* orthorhombic LuWB4 [Cmmm]: r²SCAN mean atomic volume 10.3 Å^3/atom
* orthorhombic BaHgZnSb2 [Pnma]: r²SCAN mean atomic volume 29.9 Å^3/atom
* cubic RaLu2O4 [Fd-3m]: HSE06 mean atomic volume 17.3 Å^3/atom
* trigonal IrRhCu2 [P3m1]: PET-OMat-S (machine-learned potential) mean atomic volume 13.3 Å^3/atom
* rhombohedral ordered Cr2Se1.5S1.5 [R3]: r²SCAN mean atomic volume 18.8 Å^3/atom
* monoclinic NbO(PO4) [P21/c]: r²SCAN mean atomic volume 14.3 Å^3/atom; vs lab value: volume = 14.10 Å³/atom (diffraction)
* scheelite-type BaWO4: HSE06 mean atomic volume 17.0 Å^3/atom
* zinc blende ZnSe [F-43m], at 2 gigapascals: Stillinger-Weber (force field) mean atomic volume 22.1 Å^3/atom; vs lab value: ZnSe (F-43m) at ambient pressure: volume = 22.55 Å³/atom (diffraction)
* cubic BAs [F-43m], (001)-plane biaxial strain: +1.5%: PET-OMat-S+D3(BJ) (machine-learned potential) mean atomic volume 13.9 Å^3/atom; vs lab value: unstrained BAs (F-43m): volume = 13.63 Å³/atom (diffraction)
* tetragonal YBiSe [P4/nmm]: rev-vdW-DF2 mean atomic volume 26.8 Å^3/atom
* hexagonal VAs [P63/mmc]: PBEsol mean atomic volume 14.6 Å^3/atom
* lucabindiite (KAs4O6Cl): MS2 mean atomic volume 18.0 Å^3/atom; vs lab value: volume = 17.68 Å³/atom (diffraction)
* Al2AsSb [P-4m2]: PBEsol mean atomic volume 26.0 Å^3/atom
* ZnCS3 [R-3c]: PBEsol mean atomic volume 16.7 Å^3/atom
* rhombohedral K2Pb(OH)6 [R-3]: r2SCAN+rVV10 mean atomic volume 10.6 Å^3/atom
* monoclinic Mn2MoCl7 [C2]: r2SCAN+rVV10 mean atomic volume 22.4 Å^3/atom
* BaZrN2 [P4/nmm]: r²SCAN mean atomic volume 18.3 Å^3/atom
* monoclinic BiScGeTe4 [P21/m]: r2SCAN+rVV10 mean atomic volume 32.4 Å^3/atom
* Ba2ZrTiS6 [P21], no spin: r2SCAN+rVV10 mean atomic volume 23.7 Å^3/atom
* trigonal LiRaLaCl6 [P3]: r2SCAN+rVV10 mean atomic volume 25.7 Å^3/atom
* tetragonal CrReRuP [I-4]: r²SCAN mean atomic volume 13.1 Å^3/atom
* trigonal Sn4Sb5Te3 [P3m1], NM calculation: r2SCAN+rVV10 mean atomic volume 31.1 Å^3/atom
* orthorhombic Cr2S2Cl [Pnma]: r²SCAN mean atomic volume 19.5 Å^3/atom
* tetragonal IrB [I41md]: r²SCAN mean atomic volume 10.6 Å^3/atom